Calculated properties

- Ca$_2$IrCuC (P4/mmm, no. 123): HSEsol calculated band-gap energy 0.0 eV
- LiGdCu$_2$P$_2$ (P$\bar{3}$m1, no. 164): HSE06 calculated band-gap energy 0.0 eV
- SrBiS$_2$F (P4/nmm, no. 129): r2SCAN+rVV10 calculated band-gap energy 1.0 eV [experimental value: band gap = 1.07 eV (tetragonal layered, powder, optical absorption)]
- La$_{12}$Co$_5$Ir (C2/m, no. 12): r2SCAN+rVV10 calculated band-gap energy 0.0 eV